Computed values

When orthorhombic Ba2InSbSe5 [No. 36] is calculated with HSE06 hybrid DFT, the V/N is 30 Å³ per atom. Experiment gives it a volume of 29.56 Å³/atom (153 K, diffraction).

When monoclinic BaO4SiZn [No. 8] is calculated with r2SCAN meta-GGA, the V/N is 16 Å³ per atom.

When tetragonal CoCsK2O2 [No. 139] is calculated with r2SCAN meta-GGA, the V/N is 22 Å³ per atom.

We ran r2SCAN meta-GGA on tetragonal AgHf8Ni3 [No. 123] and found that its V/N is 18 Å³ per atom.